Q: What does Boltzmann equation in r2SCAN+rVV10 give for ZnAuGaS3 (P1)?
A: The r2SCAN BTE coherent share of κ_lat at 300 K is 8.29 %, the highest-to-lowest directional ratio of lattice thermal conductivity κl at 300 K obtained by solving the BTE with r2SCAN force constants is 2.14, the 300 K lattice thermal conductivity (LTC) in the lowest-κ direction from r2SCAN Boltzmann transport calculations is 0.71 W/(m K), the r2SCAN Boltzmann-equation mean phonon linewidth relative to frequency at 300 K is 4.73 %, the Tr(κL)/3 at 300 K from DFT (r2SCAN) and the Boltzmann transport equation is 1.15 W/(m K) and the direction-averaged lattice thermal conductivity κL for 20 nm grains at 300 K from dispersion-corrected r2SCAN is 0.727 W/(m K).

Q: What does LDA give for the (11-20) facet of Ir3Pt (R-3m) (8.2 Å thick film)?
A: The density of states N(E) averaged over approximately EF ± 0.2 eV is 1.267 states/eV per atom.

Task: estimate the r2SCAN result for Ce2N2H (P-3m1).
Answer: average interband ε₂ between 800 and 2500 nm 2.0

Q: What does r2SCAN+rVV10 give for NaHgPaCl6 (P-31c)?
A: The ΔE_hull is 90 meV/atom, the E_coh per atom is 3.70 eV atom⁻¹, the ρ is 3.37 g/cc and the ΔHf (incl. SOC) is -1.853 eV atom⁻¹.

Q: What does r2SCAN give for MgZrRh (Pnma)?
A: The formation energy from the elements is -0.58 eV atom⁻¹.

Q: What does r2SCAN give for glassy Fe57B25Nb18 (remark: a learned potential made the glass)?
A: The mass density is 7.51 g/cc.

Task: estimate the r2SCAN+U result for FeCrF6 (R-3).
Answer: Fe root mean square displacement (1D RMSD) at 298 K 0.071 angstrom, Cr root mean square displacement (1D RMSD) at 298 K 0.068 angstrom and F root mean square displacement (1D RMSD) at 298 K 0.100 angstrom

Q: What does LDA give for Ir2Si (Pnma)?
A: The density of states N(E) averaged over approximately EF ± 0.4 eV is 0.505 states/eV per atom.

Q: What does r2SCAN give for LaNb6Sn5 (R-3m)?
A: The average interband ε₂ between 800 and 2500 nm is 38.

Q: What does MPB, on r2SCAN with the gap of HSE06 give for SrZnO2 (Pnma)?
A: The minimum waveguide pitch (two guides, λ = 532 nm) is 1048 nm.

Q: What does r2SCAN give for Mg2HfIr3 (Cmmm)?
A: The real part of the dielectric function at 633 nm is -5.1 and the dielectric loss factor ε″ at 633 nm wavelength is 19.

Q: What does r2SCAN give for HfPt5Zn2 (I4/mmm)?
A: The main component Vzz of the EFG tensor at Hf is -6.38 ×10²¹ V/m², the EFG asymmetry parameter η at the Hf site is 0.00, the Hf quadrupolar coupling constant CQ (absolute value) is 520 MHz, the highest nuclear quadrupole resonance frequency of hafnium is 111 MHz, the main component Vzz of the EFG tensor at Zn is -1.76 ×10²¹ V/m² and the EFG asymmetry parameter η at the Zn site is 0.00.

Q: What does r2SCAN+rVV10 give for a film of Pa-3 SrN2O6(100) on P42/nmc ZrO2(001)?
A: The W_sep is 0.65 J m-2, the shortest film–substrate distance is 2.42 angstrom and the interfacial dipole shift is 0.11 eV.

Task: estimate the PBEsol result for ordered ZnS0.75Te0.25 (Pm).
Answer: lowest zone-centre optic mode frequency (negative when imaginary) 46.20 cm-1

Task: estimate the r2SCAN result for LaY3(BO3)4 (R32).
Answer: NLO coefficient d_powder 1.67 pm/V, maximum second-order NLO coefficient d for co-polarized fundamental and SH waves 2.42 pm/V and Miller coefficient 0.161 pm/V

Task: estimate the HSE06 result for a random alloy of As0.467Sb1.533Te3 (R-3m).
Answer: energy of the lowest conduction band near the k-point (0, 0.13, 1.23) above the valence-band top 0.65 eV, Eg to the CB edge at the BZ-boundary k-point (0.5, 0, 0.5) 0.66 eV, energy of the lowest conduction band near the k-point (0.13, 0.13, 0) above the valence-band top 0.67 eV, energy of the lowest conduction band near the k-point (0.07, 0.07, 0) above the valence-band top 0.70 eV, energy of the lowest conduction band near the k-point (0.23, 0, 0.8) above the valence-band top 0.80 eV and Eg to the CB edge at the BZ-boundary k-point (0, 0.5, 1) 0.84 eV

Task: estimate the r2SCAN result for PaTcGe (P-62m).
Answer: current spin polarization P (majority minus minority) 0.00 %, lowest plasma frequency ωp along any direction 1.65 eV, largest plasma energy ħω_p along any direction 3.59 eV, electron mean free path–resistivity product λρ_0 21.2 10⁻¹⁶ Ω m², ρλ along the best axis 10.7 10⁻¹⁶ Ω m² and worst-axis ρλ product 42.0 10⁻¹⁶ Ω m²

Task: estimate the r2SCAN result for SrScAu (P4/nmm).
Answer: Sc quadrupolar coupling constant CQ (absolute value) 6.25 MHz and highest nuclear quadrupole resonance frequency of scandium 1.34 MHz

Task: estimate the r2SCAN result for PbNpZrO6 (P-31c).
Answer: ΔE_hull 88 meV/atom, E_coh per atom 6.16 eV atom⁻¹, ρ 7.37 g/cc and ΔHf (incl. SOC) -2.825 eV atom⁻¹

Task: estimate the r2SCAN+rVV10 result for Cs3CeAc3S8 (R-3m).
Answer: n-type DOS effective mass 27 m₀, effective density of states at the conduction band edge at 300 K 3.5e+21 cm^-3, energy offset of the second conduction band from the first 0.15 eV, hole effective mass 1.7 m₀, hole DOS effective mass 4.8 m₀ and valence band effective density of states Nv at 300 K 2.7e+20 cm^-3

Task: estimate the r2SCAN result for YMg2Rh (Cmcm).
Answer: C44 34.1 GPa, C55 54.3 GPa and C66 36.8 GPa

Task: estimate the r2SCAN result for SrMgPd2Ga2 (P-3m1).
Answer: unscreened Drude plasma energy 5.57 eV, lowest unscreened intraband plasma energy over electric-field directions 2.97 eV, lowest bulk plasmon energy 12.74 eV, LSPR quality factor −ε′/ε″ (λ = 633 nm) 0.40, total solar absorptance of an opaque surface 31 % and daylight transmittance of a 10 nm film 37 %

Task: estimate the LDA result for ScSe (P63/mmc).
Answer: mean atomic volume 19.4 Å³/atom
When ScSe (Fm-3m) is measured, the volume is 20.09 Å³/atom (diffraction).

Task: estimate the rVV10 result for CaGe3S4 (Pm).
Answer: lowest zone-centre optic mode frequency (negative when imaginary) 35.31 cm-1